Computed values

r2SCAN+U+rVV10 shifted to the HSE06 gap run on Cl4CoMg (P2/m, monoclinic) finished: long-wavelength refractive index = 1.79, high-frequency dielectric constant = 3.19, RI at 589 nm = 1.81, Δn (long-wavelength limit) = 0.044, Δn(589 nm) = 0.048, reciprocal dispersive power = 42
r2SCAN+rVV10 shifted to the HSE06 gap run on C12H8Ag2FeN8 (C2/c) finished: long-wavelength refractive index = 1.92, high-frequency dielectric constant = 3.70, RI at 589 nm = 2.00, Δn (long-wavelength limit) = 0.143, Δn(589 nm) = 0.156, reciprocal dispersive power = 13
r2SCAN+rVV10 shifted to the HSE06 gap run on Ba2BiNa2Sb (P-6m2, hexagonal) finished: long-wavelength refractive index = 3.05, high-frequency dielectric constant = 9.30, RI at 589 nm = 3.68, Δn (long-wavelength limit) = 0.061, Δn(589 nm) = 0.245, direct-transition absorption onset at α = 1 × 10⁴ cm⁻¹ = 1.21 eV
r2SCAN shifted to the HSE06 gap run on Au2Ga2SSe3 (C2, monoclinic) finished: long-wavelength refractive index = 2.76, high-frequency dielectric constant = 7.64, RI at 589 nm = 3.06, Δn (long-wavelength limit) = 0.067, Δn(589 nm) = 0.081, direct-transition absorption onset at α = 1 × 10⁴ cm⁻¹ = 2.46 eV
r2SCAN shifted to the HSE06 gap+SOC run on Bi2Pt2O7 (Fd-3m) finished: long-wavelength refractive index = 2.77, high-frequency dielectric constant = 7.66, RI at 589 nm = 3.04, direct-transition absorption onset at α = 1 × 10⁴ cm⁻¹ = 2.29 eV, calculated absorption onset energy minus bandgap = 0.45 eV, direct-transition absorption onset at α = 10 × 10⁴ cm⁻¹ = 3.06 eV
r2SCAN+U+rVV10 shifted to the HSE06 gap run on Br9HgMn2Rb3 (P-3m1, trigonal) finished: long-wavelength refractive index = 1.97, high-frequency dielectric constant = 3.87, RI at 589 nm = 2.12, Δn (long-wavelength limit) = 0.013, Δn(589 nm) = 0.075, direct-transition absorption onset at α = 1 × 10⁴ cm⁻¹ = 2.24 eV
r2SCAN shifted to the HSE06 gap run on β-zinc diphosphide finished: long-wavelength refractive index = 2.96, high-frequency dielectric constant = 8.78, RI at 589 nm = 3.16, Δn (long-wavelength limit) = 0.136, Δn(589 nm) = 0.151, direct-transition absorption onset at α = 1 × 10⁴ cm⁻¹ = 1.53 eV; vs measured: ZnP2 (P41212): refractive index 3.28 (single crystal, at 632.8 nm, in the basal plane, 293 K)
r2SCAN+U shifted to the HSE06 gap run on GdTiO3 (Pnma) finished: long-wavelength refractive index = 2.29, high-frequency dielectric constant = 5.25, RI at 589 nm = 2.58, Δn (long-wavelength limit) = 0.090, Δn(589 nm) = 0.278, direct-transition absorption onset at α = 1 × 10⁴ cm⁻¹ = 2.31 eV
r2SCAN+rVV10 shifted to the HSE06 gap run on C8H11N9O5 (P2_1/m, monoclinic) finished: long-wavelength refractive index = 1.80, high-frequency dielectric constant = 3.24, RI at 589 nm = 1.88, Δn (long-wavelength limit) = 0.535, Δn(589 nm) = 0.661, reciprocal dispersive power = 11
r2SCAN shifted to the HSE06 gap+SOC run on bismuth(III) sulfate (C2/c, monoclinic) finished: long-wavelength refractive index = 1.82, high-frequency dielectric constant = 3.33, RI at 589 nm = 1.86, Δn (long-wavelength limit) = 0.054, Δn(589 nm) = 0.058, reciprocal dispersive power = 31
r2SCAN shifted to the HSE06 gap run on AlGe2LaO7 (P2_1/c, monoclinic) finished: long-wavelength refractive index = 1.80, high-frequency dielectric constant = 3.24, RI at 589 nm = 1.82, Δn (long-wavelength limit) = 0.045, Δn(589 nm) = 0.047, reciprocal dispersive power = 53
r2SCAN+rVV10 shifted to the HSE06 gap run on C10H14N4S2 (P2_1/c, monoclinic) finished: long-wavelength refractive index = 1.80, high-frequency dielectric constant = 3.24, RI at 589 nm = 1.85, Δn (long-wavelength limit) = 0.234, Δn(589 nm) = 0.274, reciprocal dispersive power = 22